Calculated properties

MoSe2, doped with 10^20.6 cm⁻³ Nb, grown at 1100 °C with anion share 0.8 | r2SCAN | log₁₀ of the valence-band hole concentration in cm⁻³ 20.60 | acceptor energy level 0.0840 eV | log₁₀ solid solubility (cm⁻³) 21.01 | dopant chemical potential relative to saturation -0.277 eV
RuNiNaO4 (P-1, No. 2) | r2SCAN+U | density 4.78 g/cc
WMgCa2O6 (Fm-3m, No. 225) | PBEsol | atomic volume 12 Å3/atom [experiment: WMgCa2O6 (P21/c): volume = 11.60 Å³/atom (293 K, diffraction)]
Ta2EuO6 (P4/mmm, No. 123) | r2SCAN | density 8.23 g/cc | atomization energy per atom 7.17 eV atom⁻¹ | electronic density of states at the Fermi level N(EF) 0.30 per eV per atom
Y2PbO2 (I4/mmm, No. 139) | r2SCAN | width of the transparency window above the lowest plasmon 0.29 eV | energy width of the hyperbolic regime 1.96 eV | C* 42 | L* value 70 | a* 29 | yellowness (b*) 31
tetragonal TiBaO3 | PBEsol | atomic volume 13 Å3/atom [experiment: volume = 12.86 Å³/atom (diffraction)]
GaIrSc (Pnma, No. 62) | r2SCAN | magnetization M 0.0 Bohr magnetons per atom
V2TaN3 (P-6m2, No. 187) | r2SCAN | formation energy per atom -1.3 eV atom⁻¹
In4Te2SeS (P3m1), P3m1 order with 0% unlike pairs | LDA | relative energy vs. the P3m1 ordering with 25% heteroatomic pairs -1.271 meV/atom
GePdSi (P4/nmm, No. 129) | PBEsol (remark: without LO-TO splitting) | top zone-centre optical mode 409 cm-1
BiF3 (Pnma, No. 62) | r2SCAN | atomic volume 14 Å3/atom [experiment: BiF3 (Fm-3m): volume = 12.10 Å³/atom (295 K, diffraction)]
Th (110) surface (Im-3m, No. 229) | r2SCAN | work function φ 3.6 eV [experiment: Th (Fm-3m): work function = 3.47 eV (mean of literature values)]
TlCoCl3 (P63/mmc) | r2SCAN+U | FM stabilisation energy with both spin configurations on a common structure -10.1 meV per magnetic atom | change in E_AFM − EFM per 1% volume expansion 0.78 meV per magnetic atom | ratio of local moment magnitudes in the ferromagnetic state to those in the antiferromagnetic state 1.00 | relative volume excess of the ferromagnetic state over the antiparallel spin state 0.41 %
Cu2AgCsS2 (C2/m, No. 12) | HSE06 | theoretical band gap 2.6 eV
Bi2GeO5 (Cmc21) | r2SCAN | atomic volume 15 Å3/atom [experiment: volume = 14.46 Å³/atom (diffraction)]
SnF4 (I4/mmm, No. 139) | r2SCAN+rVV10 | formation energy per atom -2.7 eV atom⁻¹ [experiment: formation enthalpy = -1188 kJ/mol (298.15 K)]
A15 SnV3 | PBE | theoretical band gap 0.0 eV [experiment: band gap = 0 eV (A15, a metal, no gap)]
N2H8S2O5 (P1), no spin | r2SCAN+D4 | density 1.79 g/cc
AlSrSiH (P3m1, No. 156), -2.25% equibiaxial strain in (0001) | PBE0@PBE | theoretical band gap 1.8 eV [experiment: unstrained AlSrSiH (P3m1): band gap = 0.63 eV (powder, optical absorption)]
C4O2N4S2 (C2/m, No. 12) | r2SCAN+D4 | lattice energy 100.5 kJ/mol | crystal lattice energy with the vdW correction omitted 48.4 kJ/mol
Cr3Zn2C (P-3m1) | r2SCAN | density 6.59 g/cc | formation energy with respect to competing phases 124 meV/atom | atomization energy per atom 3.44 eV atom⁻¹ | electronic density of states at the Fermi level N(EF) 0.44 per eV per atom
ZrS2 (Fm-3m, No. 225) | PBE | elastic constant C11 209.7 GPa | elastic constant C12 51.04 GPa | elastic constant C44 -4.04 GPa
CoNaGeO4 (Imma, No. 74) | r2SCAN | formation energy per atom -1.6 eV atom⁻¹
Zr2ThB6 (P6/mmm, No. 191) | r2SCAN | magnetization M 0.0 Bohr magnetons per atom